DFT results

Formula & Symmetry & Method & Equilibrium volume at 300 K [Å3/atom] & ρ(300 K) [g/cc] & Bulk modulus without zero-point or thermal effects [GPa] & Bulk modulus at 0 K [GPa] & Bulk modulus at 300 K [GPa] & Cp at 300 K [J/(mol K)] & observed \\
\hline
Al2SbAs & P-4m2 & r2SCAN+rVV10 & 25.98 & 4.01 & 66 & 65 & 64 & 89.6 & - \\
BiSr$_2$ & I4/mmm & r2SCAN+rVV10 & 39.40 & 5.40 & 28 & 27 & 26 & 76.2 & volume 36.98 Å³/atom (diffraction), density 5.75 g/cm³ (La2Sb type, X-ray diffraction) \\